Computed values

Task: estimate the r²SCAN result for Al1 La1 Se2 (Pm) (300 K).
Answer: upper cut-off frequency enclosing 50% of the integrated spectral thermal conductivity κ(ω) 65 1/cm and upper cut-off frequency enclosing 90% of the integrated spectral thermal conductivity κ(ω) 117 1/cm

Q: What does r²SCAN give for a neutral oxygen vacancy in Hg1 K2 O2 (I4/mmm) (O-rich limit)?
A: The energy of formation is 2.42 eV.

Q: What does Stillinger-Weber (force field) give for cinnabar-type CdTe (-0.5% uniaxial deformation along [1-100])?
A: The lowest zone-center optical phonon frequency (negative if imaginary) is 16.12 1/cm.

Q: What does HSE06 give for BaRh2F12 (P-1)?
A: The calculated lowest direct bandgap is 2.03 eV.

Task: estimate the r2SCAN + spin-orbit coupling result for mobile holes (h⁺) in Cu1 In1 Si1 Te4 (I-4) (remark: The undoped crystal's own electrons and holes change the coefficient by 10 μV/K or more up to 10¹⁸ per cm³ at 900 K, and the second set's often at heavier doping and lower temperature too. Those values hang on the gap, and on giving electrons and holes the same relaxation time. r2SCAN usually makes a gap too narrow. HSE06 gives these bands a gap of 1.51 eV).
Answer: Seebeck coefficient S at T = 600 K and doping concentration 1e+18 cm⁻³ 552 μV/K, Seebeck coefficient S at T = 600 K and doping concentration 1e+19 cm⁻³ 362 μV/K, Seebeck coefficient S at T = 600 K and doping concentration 1e+20 cm⁻³ 215 μV/K and Seebeck coefficient S at T = 600 K and doping concentration 1e+21 cm⁻³ 107 μV/K

Q: What does GW (G0W0@PBEsol) give for Al1 In1 P2 (Pmn21)?
A: The calculated direct gap Eg,dir is 2.203 eV.
Experimentally, Al0.5In0.5P (alloy, F-43m) has a smallest direct gap of 2.61 eV (film, 6e+17 carriers per cm³, p-type cladding layer in laser structure, photoreflectance).

Q: What does r²SCAN give for Nb5 Ru6 Sn1 (Immm)?
A: The optical absorption per unit volume of a small spherical particle in water between 400 and 700 nm is 7.3 μm²/μm³ and the optical absorption per unit volume of a small spherical particle in water between 700 and 1350 nm is 2.9 μm²/μm³.

Task: estimate the r²SCAN result for AgP2 (P21/c) (-1% biaxial strain in the (100) plane).
Answer: atomic volume 18.7 Å^3/atom
Experimentally, unstrained AgP2 (P21/c) has a volume of 18.76 Å³/atom (diffraction).

Q: What does r²SCAN give for infinite-layer CaCuO2 (300 K)?
A: The cubic-to-harmonic force ratio in percent at classical thermal displacements is 18, the four-phonon scattering as a percentage of all scattering of heat-carrying phonons is 14 and the percentage contribution of tunneling to thermal conductivity is 3.

Task: estimate the r²SCAN result for Mo4N3 (Imm2).
Answer: average Bader charge of Mo 1.07 e and average Bader charge of N -1.42 e

Q: What does r²SCAN give for B2 C5 Dy5 (P4/ncc)?
A: The electric field gradient Vzz at B is -3.00 ×10²¹ V/m², the EFG asymmetry (B) is 0.01, the unsigned quadrupole coupling constant (QCC) of B is 2.94 MHz and the maximum boron nuclear quadrupole resonance (NQR) frequency is 1.47 MHz.

Task: estimate the r²SCAN result for Au4 In3 Sb1 (Pmm2).
Answer: Au 5d orbital occupancy per atom 9.6, band center ε_5d − EF of occupied Au states -4.99 eV, In 5s orbital occupancy per atom 1.4, band center ε_5s − EF of occupied In states -5.20 eV, In 5p orbital occupancy per atom 2.0 and band center ε_5p − EF of occupied In states -3.93 eV

Task: estimate the r2SCANh result for Cu1 S2 Y1 (P-4m2).
Answer: calculated bandgap 2.33 eV

Q: What does r²SCAN give for Mg3 N16 Zr12 (R-3m)?
A: The lowest of the three principal plasma energies is 5.03 eV, the ratio of the second-largest to the largest principal plasma energy is 1, the fraction of incident solar radiation absorbed by a flat surface is 44 %, the luminous transmittance in daylight (10 nm film) is 81 %, the plasmonic quality factor −ε1/ε2 at 633 nm is 0.00 and the optical reflectance for 633 nm light is 10 %.

Q: What does r²SCAN give for Cu3 O4 (P-1) (remark: the magnetic order is undecided)?
A: The total magnetic moment per atom is 0.14 Bohr magnetons per atom.

Task: estimate the rMS-RPBEl result for Ge1 Pt1 Ti1 (P4/nmm) (+1.5% (001) biaxial strain).
Answer: electronic DOS in a window of about ±0.2 eV centered on the Fermi energy 0.324 states/eV per atom, strain energy per atom 4.643 meV per atom and mean in-plane normal stress in the tension-positive convention 2.760 GPa

Task: estimate the r²SCAN result for Ir1 O6 Pd1 Rh1 (P-31c).
Answer: average QTAIM atomic volume of Pd 12.5 Å3, average QTAIM atomic volume of Rh 10.6 Å3, average QTAIM atomic volume of Ir 11.0 Å3 and average QTAIM atomic volume of O 10.3 Å3

Q: What does r2SCAN+rVV10 give for As7Sb9Se84 glass (at.%)?
A: The mass density ρm is 4.449 g/cm3, the tensile modulus is 12.293 GPa and the mean bond length is 2.446 angstrom.

Task: estimate the r2SCAN+rVV10 result for La3 N1 Sb1 (Cmmm).
Answer: Sb 5p orbital occupancy per atom 3.6, band center ε_5p − EF of occupied Sb states -2.80 eV, N 2p orbital occupancy per atom 3.8 and band center ε_2p − EF of occupied N states -3.39 eV

Q: What does r²SCAN give for sellaite (MgF2)?
A: The Raman shift of the strongest line is 413 1/cm, the Raman peak area percent (strongest line) is 69, the Raman scattering efficiency S of the strongest mode is 0.41 ×10⁻⁹ per cm per sr, the Raman efficiency summed over all modes is 0.6 ×10⁻⁹ per cm per sr and the directionally averaged high-frequency permittivity is 1.95.
Measurements on it find an electronic permittivity of 1.9 (rutile).

Q: What does r2SCAN+rVV10 give for the (2-1-16) surface of PbGa2I6 (R3)?
A: The γ_surf is 0.21 J/m^2.

Q: What does r2SCAN+rVV10 shifted to the HSE06 gap give for Ce1 Mo2 O8 (P-3m1)?
A: The refractive index n (λ → ∞) is 2.14, the high-frequency dielectric constant is 4.57, the real refractive index (589 nm) is 2.22, the zero-frequency electronic birefringence Δn(0) is 0.045, the optical birefringence at 589 nm is 0.059 and the νd is 17.

Task: estimate the r²SCAN result for HfFe4Al (F-43m).
Answer: local magnetic moment on Hf -0.52 Bohr magnetons, local magnetic moment on Fe 2.25 Bohr magnetons and local magnetic moment on Al -0.15 Bohr magnetons

Task: estimate the r2SCAN+D3(BJ)-ATM result for body-centered cubic Ba (+3% (001) biaxial strain).
Answer: ab-plane ρ × λ 25.44 10⁻¹⁶ Ω m², out-of-plane (c-axis) ρλ product 27.95 10⁻¹⁶ Ω m², strain energy per atom 4.707 meV per atom and mean in-plane normal stress in the tension-positive convention 0.388 GPa